| formula | space group | method | average volume per atom [Å3/atom] | experiment |
|---|---|---|---|---|
| tetragonal CoGa3 | P42/mnm | PBE | 15.9 | volume 15.33 Å³/atom (diffraction) |